DFT results

LuY3Cu4Mg12S20 (#25), ion: Mn2+ | a hybrid's calculation of manganese's light (HSE06 ΔSCF on r2SCAN+U's structure, scaled to measurement) | energy of Mn²⁺'s emission: 1.72 eV
MnNi5Zn4 (P4/mmm) | r2SCAN | magnetic moment: 0.55 μB/atom
SrCdSi (P63/mmc) | r2SCAN | sunlight absorbed by an opaque piece: 50 % | daylight through a 10 nm film: 21 % | width of hyperbolic range: 0.00 eV | mean interband ε2 from 800 to 2500 nm: 8.6
filled skutterudite LaOs4Sb12 | BEEF-vdW | formation energy: -0.13 eV/atom
Cs3Na2CeBr9 (#164) | r2SCAN+rVV10 | energy above hull: 41 meV/atom | cohesive energy: 3.39 eV/atom | density: 4.00 g/cm³
amorphous Bi35Al19Te46 oxide | r2SCAN+rVV10 (remark: a learned potential made the glass) | harmonic heat capacity (500 K): 0.372 J/(g K) | harmonic heat capacity (600 K): 0.383 J/(g K)
Al15Ge16VO48 (P312) | r2SCAN | bulk modulus: 145 GPa
CsRbLi2HfSe4 (#3) | vdW-DF2 | volume: 32.8 Å³/atom